Calculations on Rb2Mn(SO4)2·6H2O (10-2) (space group P21/c, #14) (top layer H, then H and H, from the bulk band edges) with HSE06 yield a surface electron affinity of 0.53 eV.
With PBEsol, we obtain for Ni3Ga7 (space group Im-3m, #229) a net moment of 0.00 μB/atom.
With r2SCAN, we obtain for CrNi2Pt8 (space group C2/m, #12) a volume of 14.4 Å³/atom.
Calculations on α-FeSO4 (001) (top layer half a layer of Fe, then O) with r²SCAN+U yield a moment within spheres of topmost atoms (Fe) of 3.32 μB.
Calculations on MoP2 (space group Cmc21) (-0.8% biaxial strain in the (001) plane) with SevenNet-0 (machine-learned potential) yield a volume of 14.8 Å³/atom.
With r2SCAN, we obtain for BiMgO2F (space group P4mm, #99) a highest polar longitudinal frequency of 617 cm-1.
Calculations on Cmcm CaAg(010) on Fm-3m Mg2Sn(111) with r²SCAN+rVV10 yield a shortest distance across of 2.76 Å and an interface dipole of -0.498 eV.
Calculations on Y2Ir2AlGa2 (space group Cm) with vdW-DF-cx yield a density of states within about 0.4 eV of the Fermi level of 0.512 states/eV per atom.
With r2SCAN, we obtain for tetragonal GeO2 (+1% uniaxial strain along [001]) a computed band gap of 2.29 eV. As measured, unstrained GeO2 (rutile, P42/mnm) has a band gap of 4.6 eV (single crystal, spectroscopic ellipsometry).
Calculations on ScOCl (space group Pmmn, #59) with r²SCAN+rVV10 (remark: without LO-TO splitting) yield a top optical phonon of 594 cm-1.
Calculations on Ba2MnO4 (space group Pnma) with r²SCAN+U yield a distance to the next valence band of its spin of 0.00 eV.
Calculations on a neutral silicon-site vacancy in CaPtSi (space group P213, #198) (Si-rich) with r2SCAN yield a unrelaxed formation energy of 3.17 eV and a change of net moment of 0.0 μB.
Calculations on LiAlGe (space group F-43m) with r²SCAN with HSE06 band edges yield a p type limit above valence band of -0.69 eV and a n type limit below conduction band of -0.31 eV.
Calculations on YCu2Si2 (space group I4/mmm, #139) with r2SCAN yield a shear modulus of 79.6 GPa, a Young's modulus of 197 GPa, a Poisson ratio of 0.24, a density of 5.80 g/cm³, a hydrostatic bulk modulus of 125 GPa and a universal anisotropy index of 0.17.
With HSE06 with spin–orbit coupling, we obtain for holes in Ag3SbO4 (space group P4122, #91) a Seebeck coefficient at 300 K (doping 1e+18 per cm³) of 627 μV/K, a Seebeck coefficient at 300 K (doping 1e+19 per cm³) of 430 μV/K, a Seebeck coefficient at 300 K (doping 1e+20 per cm³) of 244 μV/K and a Seebeck coefficient at 300 K (doping 1e+21 per cm³) of 102 μV/K.
Calculations on Rb2CaPbCl6 (space group P21/c) with r²SCAN+rVV10 yield an electron density of states mass of 1.5 m_e, an effective density of conduction states at 300 K of 4.6e+19 per cm³, a distance to the next conduction band of 0.00 eV, a hole mass of 3.0 m_e, a hole density of states mass of 3.9 m_e and an effective density of valence states at 300 K of 1.9e+20 per cm³.
With r2SCAN, we obtain for TlLaF4 (001) (space group P4/mmm, #123) a surface ionization energy of 6.42 eV.
With r2SCAN, we obtain for PbInF4 (space group P-1, #2) a computed band gap of 3.07 eV.
Calculations on a TiAl(101) coating on fluorite-type BaF2(110) with r²SCAN+rVV10 (remark: this method failed a lab check: a work of adhesion's change between two substrates) yield a work of separation of 0.66 J/m², a work of adhesion (at most twice the metal's surface energy) of 0.66 J/m² and a contact angle of 133 degrees.
With r2SCAN, we obtain for TiCoRhAl (space group F-43m, #216) a unscreened plasma energy of free electrons of 3.17 eV, a lowest plasmon of 17.13 eV, a sunlight absorbed by an opaque piece of 51 %, a daylight through a 10 nm film of 20 % and a mean interband ε2 from 800 to 2500 nm of 19.
With r²SCAN+U, we obtain for Ra2LaMoO6 (space group C2/m) a mean electron mass of 1.00 m_e.
With r2SCAN, we obtain for ordered Ba0.5Ca0.5Al2 (space group P-3m1, #164) a mean Bader basin volume (Ba) of 26.0 Å³, a mean Bader basin volume (Ca) of 14.9 Å³ and a mean Bader basin volume (Al) of 25.1 Å³.
Calculations on Zr3Ni5 (space group P4/mmm, #123) with r2SCAN yield a states at the Fermi level per eV per atom of its element (Zr 4d) of 0.58 and a states at the Fermi level per eV per atom of its element (Ni 3d) of 0.35.
Calculations on a monoclinic HfSe3(001)/monoclinic InTaO4(110) junction with r²SCAN+rVV10 with HSE06 band edges yield a valence offset (film less substrate) of 1.73 eV and a conduction offset (film less substrate) of -2.81 eV.
With r2SCAN, we obtain for Cu3Nb2O8 (space group P-1) a log moment slope with log volume of 0.13 and a hydrostatic bulk modulus of 97.4 GPa.
Calculations on CrB-type NiB(110)/rhombohedral LaCuO2(01-12) with r²SCAN+rVV10 with HSE06 band edges (remark: this method failed a lab check: a barrier's change between two metals on one substrate) yield an electron barrier of 1.88 eV and a hole barrier of 1.93 eV.
With r2SCAN, we obtain for Cu4AgAu3 (space group I4/mmm) a unscreened plasma energy of free electrons of 8.34 eV, a least unscreened plasma energy over polarisations of 8.18 eV, a plasmonic quality −ε1/ε2 at 633 nm of 1.6, a sunlight absorbed by an opaque piece of 20 %, a daylight through a 10 nm film of 43 % and a width of hyperbolic range of 0.00 eV.
With r2SCAN, we obtain for recoil-free γ-ray resonance absorption by tin-119 in Pd3Pt3Sn2 (space group Pmmm, #47) an isomer shift against CaSnO3 or SnO2 (Sn) of 1.57 mm/s, a quadrupole splitting (Sn) of -0.03 mm/s, a field gradient Vzz (Sn) of 0.34 ×10²¹ V/m² and a field gradient's asymmetry (Sn) of 0.03.
With r2SCAN, we obtain for Mn2AlCr3S8 (space group R-3m, #166) (at 300 K) a median free path (heat carriers) of 150 nm, a median speed (heat carriers) of 3.2 km/s and a median lifetime (heat carriers) of 35 ps.
Calculations on NbS2 (space group C2/m, #12) with rev-vdW-DF2 yield an energy of formation of -1.11 eV/atom. Measurements on NbS2 (phase not stated) find a formation enthalpy of -1.23 eV/atom (298.15 K).
Calculations on GeRuTe (space group P21/c, #14) (at 300 K) with r2SCAN yield a frequency below which heat is carried (50%) of 71 cm-1 and a frequency below which heat is carried (90%) of 148 cm-1.
Calculations on an oxygen-site vacancy in Li4UO5 (space group I4/m, #87) (site 8h at 0.09 0.71 0, in the growth that favours it most) with r²SCAN with HSE06 band edges yield a formation energy with Fermi level at valence band top (charge +2) of -3.45 eV and a formation energy with Fermi level at valence band top (charge +1) of -1.35 eV.